With HISS, we obtain for the (010) surface of HgZn2SSe2 (Cm) (6.0 Å film) a computed minimum vertical band gap of 2.812 eV. With HSE06, we obtain for lithium peroxide (P-62m, no. 189) a computed minimum vertical band gap of 5.202 eV. Measurements on LiO (P63/mmc) find an optical gap of 3.0 eV (powder, 295 K, UV/Vis diffuse reflectance). With LDA, we obtain for silver tetracyanoborate (P-43m, no. 215) (+1.6% equibiaxial strain in (001)) a computed minimum vertical band gap of 4.321 eV. With HSE06, we obtain for K₂CdSi (potassium cadmium silicide) (Cmcm, no. 63) a computed minimum vertical band gap of 0.827 eV. Calculations on Pb₅S₂Se₃SnTe (Cm, no. 8) with r2SCAN yield a computed minimum vertical band gap of 0.448 eV. Calculations on K₄BeP₂ (potassium beryllium phosphide) (R-3m, no. 166) with HSE06 yield a computed minimum vertical band gap of 2.016 eV. With HSE06, we obtain for Br₅Cs₂ITi (I4mm, no. 107) (-1% equibiaxial strain in (110)) a computed minimum vertical band gap of 2.344 eV. With LDA, we obtain for aluminum nitride (Fm-3m, no. 225) (-3% equibiaxial strain in (110)) a computed minimum vertical band gap of 6.345 eV. Measurements on AlN (F-43m) find a smallest direct gap of 5.93 eV (film, spectroscopic ellipsometry).